r2SCAN+rVV10 predicts that the (100) surface of Ag2Te3S (space group Cc) (ending in Ag over AgTe) has a work function φ of 5.0 eV.

r2SCAN shifted to the HSE06 gap + spin-orbit coupling gives C7H8BiBr3Te (space group P21/c, monoclinic) a calculated E_onset − Eg of 0.04 eV, an E_onset (direct absorption, α = 10/μm) of 2.76 eV, an α at 589 nm (direct transitions only) of 0.00 per μm and an ideal solar cell efficiency for a 0.5 μm thick absorber with direct absorption only of 8.4 %.

r2SCAN meta-GGA predicts that CaRhZn (space group Imma, orthorhombic) has a Ca-3d N(EF) per eV per Ca atom of 0.31, a Rh-4d N(EF) per eV per Rh atom of 0.47 and a Zn-3d N(EF) per eV per Zn atom of 0.012.

r2SCAN meta-GGA predicts that scheelite-type europium(II) molybdate (at 300 K) has a cubic anharmonic force as a percentage of the harmonic force at classical thermal displacements of 17, a four-phonon scattering as a percentage of all scattering of heat-carrying phonons of 4 and a Wigner coherence term as a percentage of total κL of 8.

r2SCAN meta-GGA gives an isolated V solute atom in Cu2Sb-type manganese aluminum germanide (remark: it replaces Mn) a solution energy referenced to the solute chemical potential at saturation of 0.06 eV, a ΔV on adding the solute of 4.0 Å³ per solute atom and an impurity moment μ_imp of 0.9 μB.

r2SCAN meta-GGA gives Ta2WB2 (space group P4/mbm, tetragonal) an enthalpy of formation of -0.7 eV atom⁻¹.

HSE06 + spin-orbit coupling gives electron carriers in BeSnAsP (space group Cc, monoclinic) a maximum PF/τ at 300 K of 8.9 ×10¹⁰ W/(m K² s), a maximum PF/τ at 600 K of 39 ×10¹⁰ W/(m K² s) and a maximum PF/τ at 900 K of 83 ×10¹⁰ W/(m K² s).

r2SCAN+U gives CeMnPuO6 (space group P42nm, tetragonal) a size of the spin moment per manganese atom with spin-orbit interaction included of 3.39 μB, a size of the spin moment per plutonium atom with spin-orbit interaction included of 2.55 μB and a spin contribution to the total magnetic moment with SOC of 6.84 μB per formula unit.

r2SCAN+rVV10 predicts that Cs2RbBi2 (space group C2/c, monoclinic) has a size of the Rb NMR quadrupolar coupling CQ of 5.50 MHz, a highest zero-field quadrupole resonance frequency of the Rb nuclei of 2.85 MHz, an electric field gradient Vzz at Bi of -72.7 ×10²¹ V/m², an EFG asymmetry parameter η at the Bi site of 0.78, a size of the Bi NMR quadrupolar coupling CQ of 742 MHz and a highest zero-field quadrupole resonance frequency of the Bi nuclei of 117 MHz.

r2SCAN+rVV10 gives Ba2HOBr (space group P3m1, trigonal) (at 300 K) a median free path of the heat carriers of 26 nm, a median group velocity of heat-carrying phonons of 1.6 km s⁻¹ and a median lifetime of heat-carrying phonons of 14 ps.

r2SCAN meta-GGA gives LiLa4CuO8 (space group Cmmm, orthorhombic) an electric field gradient Vzz at Li of 0.134 ×10²¹ V/m², an EFG asymmetry parameter η at the Li site of 0.06, a size of the Li NMR quadrupolar coupling CQ of 0.129 MHz, a highest zero-field quadrupole resonance frequency of the Li nuclei of 0.065 MHz, an electric field gradient Vzz at Cu of -17.0 ×10²¹ V/m² and an EFG asymmetry parameter η at the Cu site of 0.01.

r2SCAN+rVV10 gives Sr3Ga2P4 (space group Pnnm, orthorhombic) an electron DOS mass mde of 0.92 m0, an effective conduction band density of states (300 K) of 2.2e+19 cm^-3, an energy offset of the second conduction band from the first of 0.00 eV, an effective mass of holes of 0.44 m0, a valence-band density-of-states effective mass of 0.99 m0 and an effective density of states in the valence band at 300 K of 2.5e+19 cm^-3.

r2SCAN shifted to the HSE06 gap predicts that CuMgRhF6 (space group P42nm, tetragonal) has a n(0) of 2.47, an ion-clamped dielectric constant of 6.12, a refractive index n (λ = 589 nm) of 0.29, an optical anisotropy Δn in the long-wavelength limit of 0.312, a birefringence at 589 nm of 0.652 and an E_onset (direct absorption, α = 1/μm) of 1.38 eV.

DFT (PBEsol) gives coesite (SiO2) (space group C2/c) an average volume per atom of 12 Å3/atom. As measured, SiO2 (C2/c) has a volume of 11.38 Å³/atom (diffraction).

r2SCAN meta-GGA predicts that Sc6Sb2As3Te (space group C2/m, monoclinic) has a mean imaginary part of the interband dielectric function from 800 to 2500 nm of 8.4.

r2SCAN meta-GGA predicts that a neutral Te vacancy (next to 1 Sn and 3 V) in V3CrSnTe8 (space group R3m) (26-atom cell, from the pure elements) has a ΔEf of 1.6 eV.